When CsAuBr2F (I4/mmm) is calculated with r2SCAN+rVV10, the energy above hull is 61 meV/atom, the cohesive energy is 2.97 eV/atom, the density is 5.85 g/cm³ and the formation energy with spin-orbit coupling is -1.282 eV/atom.
When C<sub>18</sub>H<sub>20</sub>N<sub>2</sub>NiO<sub>4</sub> (P-1) is calculated with hybrid DFT (HSE06), the calculated least direct gap is 3.28 eV and the calculated band gap with spin-orbit coupling is 3.25 eV.
We ran r2SCAN+rVV10 on SiSeS (P2<sub>1</sub>/c) and found that its field gradient Vzz (Si) is 0.59 ×10²¹ V/m², its field gradient's asymmetry (Si) is 0.80, its field gradient Vzz (Se) is -33.9 ×10²¹ V/m², its field gradient's asymmetry (Se) is 0.54, its field gradient Vzz (S) is -12.9 ×10²¹ V/m² and its field gradient's asymmetry (S) is 0.65.
When dinickel silicide (P-62m) is calculated with DFT (r2SCAN), the formation energy is -0.5 eV/atom. Experiment gives Ni2Si (Pnma) a formation enthalpy of -141 kJ/mol, or -0.486 eV/atom (thermochemical value of Oelsen and Samson-Himmelstjerna).
When Ba<sub>8</sub>CoNb<sub>6</sub>O<sub>24</sub> (P-3m1) is calculated with r2SCAN+U, the electrons per atom (filled shells, O 2p) is 5.0 and the band centre from the valence band top (filled shells, O 2p) is -2.35 eV.
When CsNa3TiO4 (P-1) is calculated with hybrid DFT (HSE06), the calculated band gap is 5.1 eV.
We ran DFT (r2SCAN) on L10 CoPt (P4/mmm) and found that its shear modulus is 98.2 GPa, its Young's modulus is 258 GPa, its Poisson ratio is 0.31, its density is 15.8 g/cm³, its hydrostatic bulk modulus is 229 GPa and its universal anisotropy index is 1.6. In the lab, CoPt (phase not stated) shows a Young's modulus of 196.13 GPa (tempered after quenching, partly ordered). In the lab, CoPt (phase not stated) shows a density of 15.7 g/cm³ (X-ray density).
When Rb4LiPa3S8 (R-3m) is calculated with r2SCAN+rVV10, the calculated whole band gap of the insulating spin is 2.92 eV.
We ran r2SCAN+U on Cr<sub>6</sub>O<sub>11</sub> (P-1) and found that its states at the Fermi level is 0.28 per eV per atom.
We ran r2SCAN+D3(BJ)-ATM on Pt<sub>3</sub>Mg<sub>2</sub>In (P4/mmm) and found that its formation energy is -0.8 eV/atom.
We ran r2SCAN+rVV10 on I-42d ZnGeP2(100) on P-1 HfZrO4(001) [baddeleyite (001)] and found that its work of separation is 1.28 J/m², its shortest distance across is 1.87 Å and its interface dipole is 0.147 eV.
We ran DFT (r2SCAN) on Sr<sub>7</sub>H<sub>12</sub>Br<sub>2</sub> (P-6) and found that its electronic permittivity is 3.77, its ionic permittivity is 5.75, its refractive index is 1.94, its birefringence is 0.021, its reflectance below the gap is 0.102 and its electronic polarisability is 40.1 Å³ per formula unit.
When CuFeAsO<sub>6</sub> (C2/c) is calculated with r2SCAN+U, the field gradient Vzz (Cu) is -21.2 ×10²¹ V/m², the field gradient's asymmetry (Cu) is 0.05, the quadrupole coupling size (Cu) is 113 MHz, the highest NQR line (Cu) is 56.5 MHz, the field gradient Vzz (Fe) is 2.18 ×10²¹ V/m² and the field gradient's asymmetry (Fe) is 0.35.
When Mn2Pt6Zn (P42/mnm) is calculated with DFT (r2SCAN), the calculated band gap with spin-orbit coupling is 0.00 eV.
We ran r2SCAN+rVV10 on BaTaP (P4/nmm) and found that its unscreened plasma energy of free electrons is 2.59 eV, its least unscreened plasma energy over polarisations is 1.31 eV, its lowest plasmon is 11.88 eV, its sunlight absorbed by an opaque piece is 58 %, its daylight through a 10 nm film is 43 % and its width of hyperbolic range is 0.00 eV.
When Ag<sub>4</sub>Cd<sub>3</sub>Sn (Pmma) (compare: mixture) is calculated with DFT-PBEsol, the volume in PBEsol is 18.76 Å³ per atom and the formation energy in PBEsol is -0.042 eV per atom.
When AlGa3Sb3P (R3m) is calculated with DFT-PBEsol, the bulk modulus is 58 GPa.
We ran DFT (r2SCAN) on Sc<sub>6</sub>SiS<sub>5</sub> (C2/m) and found that its elastic constant (C46) is 22.9 GPa.
We ran r2SCAN+rVV10 on TlSmSe<sub>2</sub> (R-3m) and found that its rms displacement at 298 K (Tl, c) is 0.147 Å, its rms displacement at 298 K (Tl, perpendicular to c) is 0.150 Å, its rms displacement at 298 K (Sm, c) is 0.108 Å, its rms displacement at 298 K (Sm, perpendicular to c) is 0.089 Å, its rms displacement at 298 K (Se, c) is 0.102 Å and its rms displacement at 298 K (Se, perpendicular to c) is 0.099 Å.
We ran r2SCAN + spin-orbit coupling on ordered Cd<sub>0.5</sub>Zn<sub>0.5</sub>O (Pmn2<sub>1</sub>) (remark: The undoped crystal's own electrons and holes change the coefficient by 10 μV/K or more up to 10¹⁹ per cm³ at 600 K and up to 10²⁰ at 900 K, and the second set's often at heavier doping and lower temperature too. Those values, of which some even have their sign reversed, hang on the gap, and on giving electrons and holes the same relaxation time. r2SCAN usually makes a gap too narrow. HSE06 gives these bands a gap of 1.47 eV) and found that its undoped Seebeck coefficient (300 K) is -522 μV/K, its undoped Seebeck coefficient (600 K) is -244 μV/K and its undoped Seebeck coefficient (900 K) is -163 μV/K.
When the WGe<sub>2</sub>/Si(111) contact is calculated with DFT (r2SCAN), the interface energy is 1.00 J/m².
When K<sub>2</sub>PdAs<sub>2</sub>Se<sub>6</sub> (P-3) is calculated with r2SCAN+rVV10, the field gradient Vzz (K) is -0.63 ×10²¹ V/m², the field gradient's asymmetry (K) is 0.00, the quadrupole coupling size (K) is 0.926 MHz, the highest NQR line (K) is 0.463 MHz, the field gradient Vzz (As) is -16.3 ×10²¹ V/m² and the field gradient's asymmetry (As) is 0.00.
When SrAu<sub>2</sub>ZnGe (Imm2) is calculated with DFT (r2SCAN), the absorption of a small sphere in water (400 to 700 nm) is 17 μm²/μm³ and the absorption of a small sphere in water (700 to 1350 nm) is 5.2 μm²/μm³.
We ran DFT (r2SCAN) on the (010) surface of Pd3Ag2Sn (Cmmm) (18.4 Å film) and found that its surface energy is 1.2 J/m2.